Computed values

[r2SCAN] TiNi (I41/amd, No. 141): mean atomic volume = 13.8 Å3/atom [experimental value: TiNi (P21/m): volume 13.64 Å³/atom (diffraction)]
[r2SCAN] SmZrF7 (P21): ω_max = 636 1/cm, maximum ωLO(Γ) = 635 1/cm, average phonon frequency ⟨ω⟩ = 257 1/cm, θD (from mean phonon frequency) = 492 K, largest phonon band gap = 111 1/cm, zero-point energy correction = 47.7 meV atom⁻¹